Cd7 S1 Se4 Te2 (space group R-3m) was studied in MACE-MPA-0 (machine-learned potential), where its volume equals 24.7 Å³/atom.
Within r2SCAN, Co3 Fe1 Pd2 (space group P2/m) is found to have a volume of 12.6 Å³/atom.
C6H11I3N2O (space group P21/c) (at 2 GPa) was studied in PET-OMat-S (machine-learned potential), where its volume equals 12.7 Å³/atom. In experiments on C6H11I3N2O (P21/c) at ambient pressure, the volume is 13.64 Å³/atom (150 K, diffraction).
B-type scandium oxide (space group C2/m) (-0.75% uniaxial strain along [001]) was studied in r2SCAN, where its volume equals 11.0 Å³/atom. In experiments on unstrained Sc2O3 (Ia-3), the volume is 11.92 Å³/atom (diffraction).
Ni4 Y3 Zn2 (space group C2/m) was studied in r2SCAN, where its volume equals 17.5 Å³/atom.
Within r2SCAN+rVV10, 3R-molybdenum ditelluride (space group R3m) (at 3 GPa) is found to have a volume of 24.2 Å³/atom. As measured, MoTe2 (P63/mmc) at ambient pressure has a volume of 24.96 Å³/atom (diffraction).
Within r2SCAN, Cd4MnS4Se (space group I-4) (spins alternating (001) planes) is found to have a volume of 25.3 Å³/atom.
As1 Ba4 Bi1 Pb2 Sb2 (space group Pm) was studied in HSE06, where its volume equals 41.2 Å³/atom.
Be1 Ir3 Mo1 Si2 (space group Pnma) was studied in PBEsol, where its volume equals 12.7 Å³/atom.
Li2AgZrF8 (space group I-4) was studied in r2SCAN, where its volume equals 11.4 Å³/atom.
Within r2SCAN, Ca2 Sr5 (space group C2/c) is found to have a volume of 52.6 Å³/atom.
Br3 F5 (space group Cm) was studied in r2SCAN+rVV10, where its volume equals 17.7 Å³/atom.
C4H4O2 (space group P2_1) (+1% biaxial strain in the (001) plane) was studied in r2SCAN+D3(BJ), where its volume equals 9.9 Å³/atom. Experimentally, unstrained C4H4O2 (P21) has a volume of 10.77 Å³/atom (262 K, diffraction).
Nb1 O16 Pb1 Sc3 Ti4 (space group P-1) was studied in r2SCAN, where its volume equals 13.1 Å³/atom.
Ag1 Mg1 Sr2 (space group P4mm) was studied in PET-OMAD-S (machine-learned potential), where its volume equals 32.3 Å³/atom.
Hf1 Mg1 Pd2 (space group Fm-3m) was studied in r2SCAN, where its volume equals 17.0 Å³/atom.
Within r2SCAN, Sc3Ti5N8 (space group R-3m) is found to have a volume of 10.1 Å³/atom.
MgAuZn2Se4 (space group I-42m) (+2.4% biaxial strain in the (001) plane) was studied in PBEsol, where its volume equals 24.2 Å³/atom.
Within r2SCAN, HfTiV4 (space group F-43m) is found to have a volume of 16.1 Å³/atom.
Within r2SCAN, RhGeSb (space group P21/c) is found to have a volume of 19.9 Å³/atom.
Within r2SCAN+rVV10, Ag1 Pt1 Te4 (space group P2/m) is found to have a volume of 25.9 Å³/atom.
Within HSE06, InHCl (space group I4/mmm) (at 4 GPa) (remark: doubtful: two programs disagree under PBEsol) is found to have a volume of 20.4 Å³/atom.
Within PBEsol, Pt2 Ta1 (space group Cmcm) is found to have a volume of 15.9 Å³/atom. When Pt2 Ta1 (Cmcm) is measured, the volume is 15.90 Å³/atom (diffraction).
Au2 F3 Ta1 (space group Pm) was studied in r2SCAN, where its volume equals 17.1 Å³/atom.